We ran r²SCAN on K3SeO4F (P-43m) and found that its V/N is 19 Å3/atom.
When rhombohedral Sn<sub>6</sub>In<sub>12</sub>Ag (R-3) is calculated with r²SCAN, the V/N is 26 Å3/atom.
When rhombohedral Pu<sub>3</sub>NpRb<sub>4</sub>O<sub>8</sub> (R-3m) is calculated with r²SCAN, the V/N is 19 Å3/atom.
We ran r²SCAN on orthorhombic ZnAgCa (Pnma) and found that its V/N is 22 Å3/atom.
In experiments on unstrained BAs (F-43m), the volume is 13.63 Å³/atom (diffraction). We ran GGA-PBEsol on cubic BAs (F-43m) (-1.5% uniaxial strain along [001]) and found that its V/N is 14 Å3/atom.
We ran r2SCAN+rVV10 on Ag2Ge2RuS5 (Cc) and found that its V/N is 19 Å3/atom.
When hexagonal HfTe (P-6m2) is calculated with r²SCAN, the V/N is 23 Å3/atom.
When trigonal HgCd<sub>2</sub>S<sub>2</sub>Te (P3m1) is calculated with MS1, the V/N is 29 Å3/atom.
We ran r²SCAN on monoclinic ordered In<sub>0.375</sub>Ga<sub>0.5</sub>Al<sub>0.125</sub>N (Pm) and found that its V/N is 13 Å3/atom.
We ran r2SCAN+rVV10 on orthorhombic Ba<sub>4</sub>AsOTe (Cmcm) and found that its V/N is 34 Å3/atom.
When KDyTe₂ (R-3m) is calculated with SevenNet-l3i5 (machine-learned potential), the V/N is 36 Å3/atom.
Experimentally, IrV (P4/mmm) has a volume of 14.00 Å³/atom (diffraction). We ran GGA-PBEsol on L10 IrV and found that its V/N is 13 Å3/atom.
When Ga6In2N (Fm-3m) is calculated with GGA-PBEsol, the V/N is 19 Å3/atom.
We ran r2SCAN+U+rVV10 on cubic TiSrCs<sub>2</sub>Cl<sub>6</sub> (Fm-3m) and found that its V/N is 31 Å3/atom.
When tetragonal ordered Mg<sub>0.4</sub>Cd<sub>0.2</sub>Zn<sub>0.4</sub>Te (I-4m2) is calculated with r2SCAN+rVV10, the V/N is 31 Å3/atom.
Measurements on Pt3Mn (Pm-3m) find a volume of 14.83 Å³/atom (diffraction). When Cu3Au-type Pt<sub>3</sub>Mn is calculated with GGA-PBEsol, the V/N is 15 Å3/atom.
We ran r2SCAN+rVV10 on monoclinic ScBr<sub>4</sub> (C2/m) and found that its V/N is 36 Å3/atom.
We ran GGA-PBEsol on MnFeZrGe₂ (#119) (biaxial ε_∥ = +2%, (110) plane) and found that its V/N is 15 Å3/atom.
We ran r2SCAN+rVV10 on orthorhombic TaS<sub>2</sub>Br (Cmcm) and found that its V/N is 21 Å3/atom.
In the lab, C15H10O2 (P-1) at ambient pressure shows a volume of 9.78 Å³/atom (296 K, diffraction). When triclinic C<sub>15</sub>H<sub>10</sub>O<sub>2</sub> (P-1) (at 0.5 GPa) is calculated with r2SCAN+D3(BJ)-ATM (remark: doubtful: the cell isn't fully relaxed), the V/N is 9 Å3/atom.
We ran r²SCAN on Sr3Zn2Ga4 (C2/m) and found that its V/N is 26 Å3/atom.
We ran PET-OMAD-S (machine-learned potential) on cubic CuW<sub>3</sub> (Pm-3n) and found that its V/N is 15 Å3/atom.
When monoclinic SbNSe (P2<sub>1</sub>/c) is calculated with PBEsol+D3 (remark: doubtful: the cell isn't fully relaxed), the V/N is 28 Å3/atom.
As measured, Pt3Ag (Pm-3m) has a volume of 14.83 Å³/atom (diffraction). When Pt3Ag (P4/mmm) is calculated with r²SCAN, the V/N is 16 Å3/atom.